Simulation summary

| crystal | space group | theory | average volume per atom [Å3/atom] | experimental value |
|---|---|---|---|---|
| C₆H₉BF₃NO | P2₁/c | rVV10 | 8.9 | volume 9.22 Å³/atom (98 K, diffraction) |